In2Ba3O6 [I4/mmm, no. 139], interstitial hydrogen atom (H(i)) / DD-RSH-CAM / transition level ε(1+/1−) measured from the VBM: 2.73 eV / transition level ε(1+/1−) measured down from the CBM: 0.38 eV
Pnma SrNbO3(101) on Fm-3m Au(100), fit 2 / r2SCAN+rVV10 / work of interfacial separation: 1.82 J m⁻² / d_min (film–substrate): 3.22 Å / work function difference (SrNbO3 minus Au): -3.42 eV
MnAgKBr5 [C2/c, no. 15] / r2SCAN+U+rVV10 / Bader partial charge averaged over K sites: 0.86 e / Bader partial charge averaged over Ag sites: 0.67 e / Bader partial charge averaged over Mn sites: 1.31 e / Bader partial charge averaged over Br sites: -0.57 e
monoclinic Fe3Se4 / r2SCAN+rVV10 / axial strain ε_a (%) at a volume strain of 1%: 0.50 / axial strain ε_b (%) at a volume strain of 1%: 0.22 / percent change in lattice parameter c per 1% change in volume: 0.44
P-3m1 ZrTe2(0001) on P63/mmc BN(0001) / r2SCAN+rVV10 with HSE06 band edges (remark: this method failed a lab check: a barrier's change between two metals on one substrate) / n-SBH: 3.62 eV / p-SBH: 1.90 eV
WTe2 [P-6m2] / r2SCAN+rVV10 / frequency of the highest phonon mode: 248 cm⁻¹ / mean phonon frequency: 145 cm⁻¹ / equivalent Debye temperature for the first phonon frequency moment: 278 K / widest phononic band gap: 20 cm⁻¹ / energy of zero-point lattice vibrations: 26.9 meV per atom / mass-specific isochoric heat capacity at 298 K: 0.163 kJ/(kg K); vs measured: WTe2 (Pmn21): Debye temperature = 134 K (from the heat capacity)
Y2Pt4SnSi3 [P-4m2] / r²SCAN / 11 component of the elastic stiffness tensor in Voigt notation: 197 GPa / 12 component of the elastic stiffness tensor in Voigt notation: 92.4 GPa / 13 component of the elastic stiffness tensor in Voigt notation: 149 GPa / 33 component of the elastic stiffness tensor in Voigt notation: 200 GPa / 44 component of the elastic stiffness tensor in Voigt notation: 53.5 GPa / 66 component of the elastic stiffness tensor in Voigt notation: 18.5 GPa
Rb5Se3 [I4/m] / r2SCAN+rVV10 / E_form: -1.24 eV atom⁻¹
CaZr0.75Hf0.25O3/Ba0.5Sr0.5Sn0.5Ti0.5O3 on SrTiO3(001) / a dielectric-dependent hybrid+SOC / valence band offset of CaZr0.75Hf0.25O3 with respect to Ba0.5Sr0.5Sn0.5Ti0.5O3: 0.050 eV / calculated band gap of CaZr0.75Hf0.25O3: 6.301 eV / calculated band gap of Ba0.5Sr0.5Sn0.5Ti0.5O3: 5.354 eV
Ni3Zr2Si5 [Ibam, no. 72] / r²SCAN / closest Ni–Si contact distance: 2.18 Å / closest Zr–Si contact distance: 2.73 Å
Ba6Sr2Ca [P21/m] / r²SCAN / incompressibility: 10 GPa
Tl4LiF5 [I4/m, no. 87] / r²SCAN / atomic volume: 18.2 Å³/atom